1. Cu7Sn2S8 (F-43m): r2SCAN net magnetic moment 0.0 μB/atom
2. rhombohedral K3BiF6 (R-3), temperature: 300: PET-OMAD, anharmonic (SCPH), at 300 K (on a structure that the potential relaxed and DFT didn't) volume at 300 K by SCPH in a learned potential 20.99 Å³ per atom
3. orthorhombic CaZnAl2 (Cmcm): r2SCAN, for the best-conducting or the mean polarisation energy of the lowest plasmon for the best-conducting or the mean polarisation 13.53 eV
4. rhombohedral CuReO4 (R3): r2SCAN formation energy -1.4 eV/atom
5. orthorhombic Pb3ZrTi2O9 (Cmm2), Sb_Ti, substituted fraction x = 1/4: PBEsol (remark: doubtful: it includes the strain energy of another functional's geometry) substitution energy 7.3 eV
6. cubic AlSb, +1.5% strain applied along the [110] axis: GW (G0W0 from PBE) theoretical band gap 1.6 eV; vs experimental value: unstrained AlSb (F-43m): band gap 1.6 eV
7. Ru3Rh (P-6m2): r2SCAN volume 14 Å³/atom
8. InAl5As6 (Pmm2): r2SCAN static dielectric constant 11
9. cubic Ca2SnGeO6 (Fm-3m): r2SCAN net magnetic moment 0.0 μB/atom
10. tetragonal ordered Sc0.5In0.5N (P4/mmm), ε = +1% along [110], all other strain components zero: LDA lowest optical phonon at the zone centre (negative if imaginary) 141.0 cm⁻¹
11. orthorhombic K2O2 (Cmce): HSE06 electronic permittivity 2.31, lowest optical vibration at Γ 86 cm⁻¹, highest vibration at Γ, with the longitudinal shift 894 cm⁻¹
12. tetragonal Ni2MnF6 (P-421m): r2SCAN+U density 4.47 g/cm³, energy above competing phases 5 meV/atom
13. Ba2RuH6 (Fm-3m): r2SCAN net magnetic moment 0.0 μB/atom
14. Ta2WCN2 (P3m1): PBE formation energy -0.8 eV/atom
15. rhombohedral TaOF3 (R3m): r2SCAN+rVV10 exfoliation energy 10.9 meV/Å²
16. cubic ordered Mg0.25Zn0.75Se (P-43m): PBEsol bulk modulus 61 GPa